Computed values

Within HSE06 hybrid DFT, Au₈Sn₃ [C2/m] is found to have a density of states within about 0.4 eV of the Fermi energy of 0.273 states/eV per atom.
NbSn₂PtS₈ [P2/m] was studied in rev-vdW-DF2, where its density of states within about 0.4 eV of the Fermi energy equals 0.292 states/eV per atom.
Ti₃Te₄ [P6₃/m] (with the lattice vectors of Sb₃Te₄) was studied in rMS-RPBEl, where its density of states within about 0.4 eV of the Fermi energy equals 1.162 states/eV per atom.
Within r2SCAN+rVV10, NiTe₅ [P2/m] is found to have a density of states within about 0.4 eV of the Fermi energy of 0.436 states/eV per atom.
A neutral Ge-site vacancy in Rh₂ZnGe [Fm3̄m] (32 atoms per supercell) was studied in DFT-LDA, where its density of states within about 0.4 eV of the Fermi energy equals 0.279 states/eV per atom.
Within DFT (PBEsol), P replacing O (site 1 of 4) in mullite-type Bi₂Fe₄O₉ (on 1 of 18 sublattice sites) (remark: not the ground state) is found to have a density of states within about 0.4 eV of the Fermi energy of 0.597 states/eV per atom, a spin polarisation near the Fermi level of -57.06 %, a total magnetization of the cell of 19 μ_B and a maximum local spin moment of 3.434 μ_B.
Fe₃Ge [Pm3̄m] was studied in r2SCAN+rVV10, where its density of states within about 0.4 eV of the Fermi energy equals 0.452 states/eV per atom, its spin polarisation near the Fermi level equals -3.68 % and its maximum local spin moment equals 2.730 μ_B. When it is measured, the ordered moment is 2.2 μB (for Fe, by magnetisation measurements).
Cd₃Ga₃Bi₃SeS₂ [Cm] was studied in DFT-LDA, where its density of states within about 0.4 eV of the Fermi energy equals 0.067 states/eV per atom.